Calculated properties

r²SCAN+rVV10 predicts that C12H12MnN10O2S2 (space group P21/c) has a maximum spin moment within an atomic sphere of 4.20 μ_B, an average spin splitting within 1 eV below the valence band maximum of 0.000 eV, an average spin splitting within 1 eV above the conduction band minimum of 0.00 eV and a total energy of the lowest non-AM ordering minus that of the lowest AM ordering of 0.0 meV per magnetic atom.
r²SCAN gives cubic P₃Sc₄Se (space group Pm-3m, No. 221) a bulk modulus K of 102 GPa.
r²SCAN+rVV10 gives Ba5P2OS (space group Cmc21) a mean atomic volume of 31.2 Å³ per atom.
OFR2 gives aluminum incorporated on the indium sublattice in rock-salt indium phosphide (space group Fm-3m, No. 225) (substitution level 1/16) a density of states within about 0.4 eV of the Fermi energy of 0.493 states/eV per atom.
r²SCAN predicts that monoclinic Co₃Ir₂Ni₂ (space group C2/m, No. 12) has a mean Bader effective charge QB of Co of 0.23 e, a mean Bader effective charge QB of Ni of 0.08 e and a mean Bader effective charge QB of Ir of -0.42 e.
r²SCAN with HSE06 band edges predicts that a missing lead atom in tetragonal ordered PbZr₀.₅Ti₀.₅O₃ (space group P4mm, No. 99) (under the most favorable growth conditions for the defect) (remark: further charges may be stable) has a formation energy with the Fermi level at midgap of 0.43 eV.
r²SCAN gives rhombohedral PRh₄Si (space group R-3m, No. 166) a real dielectric function ε1(633 nm) of -2.9 and a dielectric loss factor ε″ at 633 nm wavelength of 9.8.
Experimentally, C6H9AsO6 (R3c) has a volume of 11.02 Å³/atom (diffraction). r²SCAN gives rhombohedral arsenic triacetate (C₆H₉AsO₆) (space group R3c, No. 161) a mean atomic volume of 10.8 Å³ per atom.